Within r²SCAN, CaY6S8 (Fm-3m) is found to have a mean atomic volume of 22.5 Å3/atom.
Within r2SCAN+rVV10, Li2HgTe2 (I-42d) is found to have a mean atomic volume of 26.9 Å3/atom.
Sr2RhGe2 (C2/m) was studied in r²SCAN, where its mean atomic volume equals 24.8 Å3/atom.
MgAg2In2 (Pmmn) was studied in r²SCAN, where its mean atomic volume equals 21.4 Å3/atom.
Within MACE-MPA-0 (machine-learned potential), HfSiO4 (Cmmm) (+1.2% equibiaxial strain in (010)) is found to have a mean atomic volume of 10.4 Å3/atom. When unstrained HfSiO4 (I41/amd) is measured, the volume is 10.73 Å³/atom (diffraction).
Within r²SCAN, EuHBr (P4/nmm) is found to have a mean atomic volume of 20.8 Å3/atom.
Within r2SCAN+rVV10, CsBaBi (F-43m) is found to have a mean atomic volume of 53.9 Å3/atom.
Within rVV10, Zr2SSe2Te (Cm) (uniaxial strain ∥ [010]: -1%) is found to have a mean atomic volume of 27.0 Å3/atom.
Rb2TeS2F4 (C2/m) was studied in GGA-PBEsol, where its mean atomic volume equals 22.8 Å3/atom.
Within r²SCAN, a chemically disordered alloy of V3SeTe3 (C2/m) is found to have a mean atomic volume of 23.1 Å3/atom.
CaAu4In2 (I4/mmm) (-3% biaxial strain in the (100) plane) was studied in GGA-PBEsol, where its mean atomic volume equals 19.6 Å3/atom.
Within r²SCAN, LaZrPd2 (P4/mmm) is found to have a mean atomic volume of 21.5 Å3/atom.